Computed values

ThCu₂Si₂ (#139) by r2SCAN + spin-orbit coupling (remark: The undoped crystal's own electrons and holes change the coefficient by 10 μV/K or more up to 10²¹ per cm³ at 300 K, up to 10²¹ at 600 K and up to 10²¹ at 900 K, and the second set's often at heavier doping and lower temperature too. Those values, of which some even have their sign reversed, hang on the overlap, and on giving electrons and holes the same relaxation time. r2SCAN can close a real gap) → undoped conductivity over relaxation time (a, 300 K) 310 ×10¹⁸ per Ω m s, undoped conductivity over relaxation time (a, 600 K) 310 ×10¹⁸ per Ω m s, undoped conductivity over relaxation time (a, 900 K) 310 ×10¹⁸ per Ω m s, undoped conductivity over relaxation time (c, 300 K) 170 ×10¹⁸ per Ω m s, undoped conductivity over relaxation time (c, 600 K) 190 ×10¹⁸ per Ω m s, undoped conductivity over relaxation time (c, 900 K) 200 ×10¹⁸ per Ω m s
SrF₂ (strontium fluoride) (#189) by DFT (PBEsol) → lowest optical phonon at the zone centre (negative if imaginary) 57.85 cm⁻¹, mean electronic relative permittivity 2.477, long-wavelength refractive index (mean over directions) 1.574, birefringence (extraordinary less ordinary index) -0.013; vs measured: SrF2 (Fm-3m): electronic permittivity 2.07 (on a single crystal), refractive index 1.5 (at 200 nm)
chalcopyrite magnesium silicon phosphide by QSGW → calculated band gap 2.25 eV; vs measured: band gap 2.34 eV (chalcopyrite, UV-vis-NIR transmittance)
CaAu₂ZnAl₂ (#164) by r2SCAN meta-GGA → absorption of a small sphere in water (400 to 700 nm) 14 μm²/μm³, absorption of a small sphere in water (700 to 1350 nm) 3.5 μm²/μm³
Ca2MnRuO6 (P21/c) by r2SCAN+U → density 4.96 g/cm³
YMoN3 (C2/c) by r2SCAN meta-GGA → elastic constant (C46) 7.1 GPa
Hf₄Ni₄Si₇ (#139) by r2SCAN meta-GGA → resistivity times mean free path along worst axis 33.6 ×10⁻¹⁶ Ω m²
Sc₄Ag₂MgAl (#166) by PET-OMat-S (machine-learned potential) → elastic constant C44 20.19 GPa, Poisson's ratio (Hill average) 0.333, longitudinal speed of sound in a polycrystal 4.802 km/s, transverse speed of sound in a polycrystal 2.403 km/s, elastic Debye temperature 291.4 K
YF₃ (yttrium fluoride) (#176), substitutional Ti impurity at the Y site (Ti(Y)), in the growth that favours it most by r2SCAN with HSE06 band edges (remark: further charges may be stable) → formation energy with Fermi level at valence band top (charge +1) -3.49 eV, formation energy with Fermi level at valence band top (charge -1) 8.43 eV, formation energy with Fermi level at valence band top (charge -2) 18.48 eV, formation energy with Fermi level at valence band top (charge -3) 28.53 eV
Ti₄Si₂CN (#164) by optB86b-vdW → calculated band gap 0.00 eV
zinc silicate-II, at 3 GPa by DFT (PBEsol) → lowest optical phonon at the zone centre (negative if imaginary) 95.87 cm⁻¹, mean electronic relative permittivity 3.498, long-wavelength refractive index (mean over directions) 1.870, birefringence (extraordinary less ordinary index) -0.024; vs measured: Zn2SiO4 (R-3) at ambient pressure: refractive index 1.72; Zn2SiO4 (willemite, R-3) at ambient pressure: size of the birefringence 0.03 (at 589 nm)
Ni2PTe2 (P63/mmc), sheet, 2 layers by rVV10 → cleavage energy 0.50 J/m2